Task: estimate the r²SCAN result for a-HfO2 with a CaSn metal gate (remark: a learned potential made the glass; this method failed a lab check: effective work function on HfO₂).
Answer: metal gate effective work function 3.296 eV

Task: estimate the r²SCAN result for rosiaite-type SrSb2O6 (absolute temperature 600 K).
Answer: cubic force at classical thermal amplitudes (% of harmonic) 19, percentage contribution of four-phonon processes to the scattering of heat-carrying phonons 10 and Wigner coherence term as a percentage of total κ_L 6

Task: estimate the r2SCAN+U result for Co3(BO3)(PO4) (Cm).
Answer: θ_CW -24 K

Task: estimate the r²SCAN result for a-Mg2Y2O5 on GaN (remark: a learned potential made the glass).
Answer: mass density of the insulator 4.18 g/cm³ and ion-clamped dielectric constant of the insulator 3.44

Q: What does r²SCAN give for Ag2Au5Zn4 (P-1)?
A: The average QTAIM charge of Ag is 0.04 e, the average QTAIM charge of Au is -0.43 e and the average QTAIM charge of Zn is 0.52 e.

Q: What does r²SCAN give for BaZnSi (P-6m2)?
A: The mean Bader basin volume V_Bader of Ba is 28.5 Å³, the mean Bader basin volume V_Bader of Zn is 21.3 Å³ and the mean Bader basin volume V_Bader of Si is 30.4 Å³.

Task: estimate the r2SCAN+rVV10 result for amorphous boron magnesium oxynitride (Mg/(B+Mg) = 0.47, N/(N+O) = 0.29) (remark: a learned potential made the glass).
Answer: constant-volume specific heat (harmonic approximation, 100 K) 0.303 J g⁻¹ K⁻¹, constant-volume specific heat (harmonic approximation, 150 K) 0.496 J g⁻¹ K⁻¹, constant-volume specific heat (harmonic approximation, 200 K) 0.660 J g⁻¹ K⁻¹, constant-volume specific heat (harmonic approximation, 250 K) 0.795 J g⁻¹ K⁻¹, constant-volume specific heat (harmonic approximation, 300 K) 0.906 J g⁻¹ K⁻¹ and constant-volume specific heat (harmonic approximation, 400 K) 1.07 J g⁻¹ K⁻¹

Q: What does HSE06 give for an YSc2N3(1 0 0) slab (Pmmn) (slab thickness = 8.1 Å)?
A: The calculated lowest direct bandgap is 0.743 eV.

Q: What does r²SCAN give for Ni3CuAl4 (P4/mmm)?
A: The bulk modulus is 166 GPa.

Task: estimate the r²SCAN result for GeB4O7 (Pmn21).
Answer: static dielectric constant 10.6

Task: estimate the GGA-PBEsol result for AlPOTeSe2 (P1) (remark: without LO-TO splitting).
Answer: highest optical phonon frequency at Γ 923 cm-1

Task: estimate the r²SCAN result for LaY3Au2 (Pmc21).
Answer: optical reflectivity R at 450 nm 47 %, optical reflectivity R at 550 nm 54 %, optical reflectivity R at 633 nm 56 % and optical reflectivity R at 650 nm 56 %

Q: What does r²SCAN give for Al2CO (P-4m2) (absolute temperature 600 K)?
A: The cubic force at classical thermal amplitudes (% of harmonic) is 19, the percentage contribution of four-phonon processes to the scattering of heat-carrying phonons is 11 and the Wigner coherence term as a percentage of total κ_L is 2.

Q: What does r²SCAN give for scheelite LiYF4?
A: The cell volume per atom is 11.9 Å3/atom.
When it is measured, the volume is 11.93 Å³/atom (diffraction).

Q: What does r2SCAN+U give for CaMg30TiO32 (P4/mmm)?
A: The electron occupation of the 3d subshell per titanium atom is 2.7, the occupied Ti 3d band center relative to the valence band maximum is -1.80 eV, the electron occupation of the 2p subshell per oxygen atom is 5.5 and the occupied O 2p band center relative to the valence band maximum is -5.78 eV.

Task: estimate the r²SCAN result for Bi6TiV2O16 (C2).
Answer: shortest V–O bond length 1.67 Å, shortest Ti–O bond length 1.89 Å and shortest Bi–O bond length 2.17 Å

Q: What does r²SCAN give for Y2Ni3RhSi4 (P-4m2)?
A: The real part of the relative permittivity at 633 nm is -0.40 and the ε″(633 nm) is 15.

Task: estimate the HSEsol result for Ag2HgSiTe2Se2 (C2).
Answer: calculated minimum direct band gap 0.83 eV, calculated E_g (with SOC) 0.67 eV, theoretical density 6.47 g/cm³ and formation energy with respect to competing phases 56 meV atom⁻¹

Task: estimate the HSE06 result for CsTl2VBr8 (P2/m).
Answer: calculated bandgap energy 0.20 eV

Task: estimate the r²SCAN result for CsCl-type CoGa.
Answer: formation energy -0.19 eV/atom
Experiment gives CoGa (Pm-3m) a formation enthalpy of -71 kJ/mol (B2).

Q: What does r²SCAN give for Sr3Cu2O6 (I4/mmm)?
A: The cell volume per atom is 13.3 Å3/atom.

Task: estimate the r²SCAN result for HfZr3Si4 (Pm).
Answer: elastic constant C11 318 GPa, elastic constant C12 77.0 GPa, elastic constant C13 80.8 GPa, elastic constant C22 258 GPa, elastic constant C23 113 GPa and elastic constant C33 247 GPa

Task: estimate the r2SCAN+rVV10 result for Ba5Sr4Ca4 (I4/m) (remark: the magnetic order is undecided).
Answer: net magnetic moment μ 0.07 μB/atom

Task: estimate the r²SCAN result for V5Te8 (C2/m).
Answer: modulus of elasticity in shear 32 GPa and Young's modulus (Y) 79 GPa